First-principles data

Crystal, Space group, Case, Method, Remark, Result, experimental value
LiH, R3m, "biaxially strained by -4.5% in the (0001) plane, cell otherwise fixed", r2SCAN+D4, -, lowest ω_opt(Γ) (< 0 if imaginary) 240.4 1/cm; mean electronic dielectric constant ε∞ 3.852; mean long-wavelength refractive index 1.962; optical anisotropy Δn (ne − no) 0.038, "unstrained LiH (Fm-3m): refractive index = 1.9 (prism indices at 436-589 nm extrapolated to infinite wavelength); unstrained LiH (NaCl type, Fm-3m): electronic permittivity = 3.6 (infrared reflectivity oscillator fit)"
ordered Si0.1Ge0.9, I-4m2, uniaxial [110] strain of +1.6%, DFT-HSE06, -, lowest ω_opt(Γ) (< 0 if imaginary) 67.41 1/cm, -
In4SSe3Te2, R3m, -, rVV10, -, lowest ω_opt(Γ) (< 0 if imaginary) -55.21 1/cm, -
ZnAlBiTe, R3m, -, DFT-r2SCAN, -, "lowest ω_opt(Γ) (< 0 if imaginary) 39.48 1/cm; lattice thermal conductivity at 300 K, averaged over x, y and z 12.20 W/m·K; lattice contribution to the thermal conductivity normal to the c axis at 300 K 11.93 W/m·K; lattice contribution to the c-axis thermal conductivity at 300 K 12.73 W/m·K; direction-averaged lattice contribution to the thermal conductivity at 300 K with every element isotopically pure 12.40 W/m·K", -
cinnabar-type HgSe, P3221, "biaxially strained by +3% in the (11-20) plane, cell otherwise fixed", DFT (LDA), -, lowest ω_opt(Γ) (< 0 if imaginary) 20.76 1/cm, -
Sc2Ru2Al, Immm, +1.6% biaxial strain in the (001) plane, DFT-PBEsol, -, lowest ω_opt(Γ) (< 0 if imaginary) 110.0 1/cm, -
Pt5Pd, Cmmm, shear strain of +3% between the [001] and [100] directions, DFT-PBEsol, -, lowest ω_opt(Γ) (< 0 if imaginary) 105.8 1/cm, -
Na2SeI4, I4/mmm, -, DFT-HSE06, -, lowest ω_opt(Γ) (< 0 if imaginary) -43.48 1/cm, -
MoVSe2Te2, P3m1, -, r2SCAN+rVV10, -, lowest ω_opt(Γ) (< 0 if imaginary) 22.94 1/cm, -
CuBiTe, Pmn21, -, SevenNet-0 (machine-learned potential), doubtful: it relaxed to a cell whose proportions differ from the given one's by over 8%, lowest ω_opt(Γ) (< 0 if imaginary) 36.74 1/cm, -
CaIrGaSi, R3m, -, PET-OMAD-S (machine-learned potential), -, lowest ω_opt(Γ) (< 0 if imaginary) 117.8 1/cm, -
Sr3Ga3Ge2SbO14, P321, "+3% biaxial strain in the (0001) plane, other dimensions held", r2SCAN+D3(BJ), -, lowest ω_opt(Γ) (< 0 if imaginary) 39.57 1/cm; mean electronic dielectric constant ε∞ 3.228; mean long-wavelength refractive index 1.797; optical anisotropy Δn (ne − no) 0.010, -
ordered Cd0.25Zn0.75S, P-43m, -, DFT-PBEsol, -, "lowest ω_opt(Γ) (< 0 if imaginary) 69.10 1/cm; lattice thermal conductivity at 300 K, averaged over x, y and z 16.12 W/m·K; direction-averaged lattice contribution to the thermal conductivity at 300 K with every element isotopically pure 17.22 W/m·K", -
Ti3Au, P4/mmm, +1% biaxial strain parallel to (001), EAM (force field), doubtful: it relaxed to a cell whose proportions differ from the given one's by over 8%, lowest ω_opt(Γ) (< 0 if imaginary) 82.43 1/cm, -
Ta3MoCo2Cu2, P4mm, -, SevenNet-l3i5 (machine-learned potential), -, lowest ω_opt(Γ) (< 0 if imaginary) 21.60 1/cm, -
VMoN2, P312, -, DFT-PBEsol, -, lowest ω_opt(Γ) (< 0 if imaginary) 183.6 1/cm; phonon-limited basal-plane resistivity at 300 K 21.10 uOhm cm; ρph(300 K) along c 26.53 uOhm cm; total EPC strength λ 0.834; electronic mean free path ℓ at 300 K 3.519 nm, -
RbNaCdS2, I-4m2, -, DFT-PBEsol, -, lowest ω_opt(Γ) (< 0 if imaginary) 37.41 1/cm; mean electronic dielectric constant ε∞ 4.691; mean long-wavelength refractive index 2.166, -
Sr2Ag2PAs, P-6m2, -, PET-MAD-S 1.6+D3(BJ) (machine-learned potential), -, lowest ω_opt(Γ) (< 0 if imaginary) 65.65 1/cm, -
ZrO2, Pca21, -, DFT-PBEsol, -, "lowest ω_opt(Γ) (< 0 if imaginary) 123.8 1/cm; lattice thermal conductivity at 300 K, averaged over x, y and z 9.051 W/m·K; direction-averaged lattice contribution to the thermal conductivity at 300 K with every element isotopically pure 9.130 W/m·K", "ZrO2 (phase not stated): thermal conductivity = 0.0195 W/(cm K) (ceramic, 298 K)"
CdHgZn2Se4, P-42m, in the unit cell of CdHgZn2S4, vdW-DF-cx, -, lowest ω_opt(Γ) (< 0 if imaginary) -46.29 1/cm, -
WGa2, Cmcm, in the unit cell of WAl2, DFT-HSE06, -, lowest ω_opt(Γ) (< 0 if imaginary) 104.1 1/cm, -
defect chalcopyrite CdGa2Te4, I-4, -, DFT-r2SCAN, -, "lowest ω_opt(Γ) (< 0 if imaginary) 51.92 1/cm; lattice thermal conductivity at 300 K, averaged over x, y and z 3.546 W/m·K; lattice contribution to the thermal conductivity normal to the c axis at 300 K 3.287 W/m·K; lattice contribution to the c-axis thermal conductivity at 300 K 4.062 W/m·K; direction-averaged lattice contribution to the thermal conductivity at 300 K with every element isotopically pure 3.600 W/m·K", -
Sc2Si2O7, P21/c, -, DFT-PBEsol, -, lowest ω_opt(Γ) (< 0 if imaginary) 92.29 1/cm; mean electronic dielectric constant ε∞ 3.639; mean long-wavelength refractive index 1.908, "Sc2Si2O7 (C2/m): refractive index = 1.803 (at 589 nm, greatest principal value)"
LaBiAl2O6, R3, +3% biaxial strain parallel to (0001), r2SCAN+D4, -, lowest ω_opt(Γ) (< 0 if imaginary) 68.45 1/cm; mean electronic dielectric constant ε∞ 5.002; mean long-wavelength refractive index 2.236; optical anisotropy Δn (ne − no) -0.045, -